First-principles data

compound, symmetry, case, lab value, theory, result
rock-salt BaSe, Fm-3m, at 1.5 GPa, BaSe (Fm-3m) at ambient pressure: standard entropy 89.6 J/(mol K) (298 K), GGA-PBEsol, thermodynamic Grüneisen parameter γ_th at 300 K 1.354; constant-pressure heat capacity at 300 K 49.52 J/(mol K); S at 298.15 K 89.06 J/(mol K)
hexagonal close-packed magnesium (Mg), -, -, "standard entropy 7.8 cal/(mol K) (298 K, low-temperature heat capacity)", GGA-PBEsol, S at 298.15 K 31.51 J/(mol K)
Hf (hafnium), #225, -, "Hf (P63/mmc): Grüneisen parameter 0.98; Hf (hcp, P63/mmc): heat capacity 26.2 J/(mol K) (298 K); Hf (phase not stated): linear thermal expansion coefficient 5.9 10⁻⁶/K (mean coefficient); Hf (α hexagonal): standard entropy 43.6 J/(mol K)", GGA-PBEsol, average linear thermal expansion coefficient at 300 K 7.552 ppm/K; thermodynamic Grüneisen parameter γ_th at 300 K 1.252; constant-pressure heat capacity at 300 K 25.77 J/(mol K); S at 298.15 K 48.37 J/(mol K)
RbLuS2, #166, -, -, GGA-PBEsol, lowest optical phonon frequency at Γ (imaginary shown as negative) 71.95 1/cm; average linear thermal expansion coefficient at 300 K 14.24 ppm/K; basal-plane linear expansion coefficient α_⊥ at 300 K 12.18 ppm/K; c-axis coefficient of thermal expansion (CTE) at 300 K 18.36 ppm/K; thermodynamic Grüneisen parameter γ_th at 300 K 1.345; constant-pressure heat capacity at 300 K 95.72 J/(mol K)
LiCu4P2, #136, -, -, "a learned potential, quasi-harmonic to first order, at constant pressure, on a structure that the potential relaxed and DFT didn't", heat capacity at constant pressure at 300 K by a learned potential 164.5 J/(mol K)
Li2CrO2F, P-3m1, -, -, "a learned potential, quasi-harmonic to first order, at constant pressure, on a structure that the potential relaxed and DFT didn't", heat capacity at constant pressure at 300 K by a learned potential 117.6 J/(mol K)
scheelite-type PbWO4, I41/a, -, "linear thermal expansion coefficient 12.8 10⁻⁶/K (single crystal, in the basal plane, 298 to 1173 K), heat capacity 119.64 J/(mol K) (298 K), standard entropy 167.4 J/(mol K) (298 K)", PET-OMAD-S (machine-learned potential), average linear thermal expansion coefficient at 300 K 15.28 ppm/K; thermodynamic Grüneisen parameter γ_th at 300 K 1.431; constant-pressure heat capacity at 300 K 121.08 J/(mol K); S at 298.15 K 168.90 J/(mol K)
BaAlSiH, #156, -, -, GGA-PBEsol, average linear thermal expansion coefficient at 300 K 11.42 ppm/K; thermodynamic Grüneisen parameter γ_th at 300 K 1.135; constant-pressure heat capacity at 300 K 74.36 J/(mol K); S at 298.15 K 95.80 J/(mol K)
rock-salt quicklime (CaO), -, -, "linear thermal expansion coefficient 12.9 10⁻⁶/K (NaCl type), Grüneisen parameter 1.27, heat capacity 42 J/(mol K) (298.15 K, evaluated compilation), standard entropy 40 J/(mol K) (cubic)", GGA-PBE, average linear thermal expansion coefficient at 300 K 12.83 ppm/K; thermodynamic Grüneisen parameter γ_th at 300 K 1.623; constant-pressure heat capacity at 300 K 43.42 J/(mol K); S at 298.15 K 41.72 J/(mol K)
xenotime yttrium phosphate (YPO4), -, -, "linear thermal expansion coefficient 5.4 10⁻⁶/K (xenotime, high-temperature XRD), linear thermal expansion coefficient 6.2 10⁻⁶/K (zircon, 293 to 1273 K, dilatometer), linear thermal expansion coefficient 6 10⁻⁶/K (zircon, along c, 293 to 1293 K, high-temperature XRD), heat capacity 103.81 J/(mol K) (298 K)", PET-OMAD-S (machine-learned potential), lowest optical phonon frequency at Γ (imaginary shown as negative) 110.0 1/cm; average linear thermal expansion coefficient at 300 K 4.645 ppm/K; basal-plane linear expansion coefficient α_⊥ at 300 K 4.215 ppm/K; c-axis coefficient of thermal expansion (CTE) at 300 K 5.505 ppm/K; thermodynamic Grüneisen parameter γ_th at 300 K 0.822; constant-pressure heat capacity at 300 K 101.22 J/(mol K)
face-centered cubic iridium (Ir), -, under 4 GPa pressure, "Ir (Fm-3m) at ambient pressure: Grüneisen parameter 1.97; Ir (fcc, Fm-3m) at ambient pressure: linear thermal expansion coefficient 6.5 10⁻⁶/K (293 to 373 K), heat capacity 25.7 J/(mol K) (293 K), standard entropy 36.4 J/(mol K) (298 K)", GGA-PBEsol, average linear thermal expansion coefficient at 300 K 5.745 ppm/K; thermodynamic Grüneisen parameter γ_th at 300 K 2.427; constant-pressure heat capacity at 300 K 24.76 J/(mol K); S at 298.15 K 34.60 J/(mol K)
frohbergite (iron ditelluride) (FeTe2), -, -, "heat capacity 73.65 J/(mol K) (298.15 K, calorimetry), standard entropy 100 J/(mol K) (298.15 K, evaluated compilation)", PET-OMAD-S (machine-learned potential), lowest optical phonon frequency at Γ (imaginary shown as negative) 102.6 1/cm; average linear thermal expansion coefficient at 300 K 9.582 ppm/K; thermodynamic Grüneisen parameter γ_th at 300 K 1.563; constant-pressure heat capacity at 300 K 71.25 J/(mol K); S at 298.15 K 97.56 J/(mol K)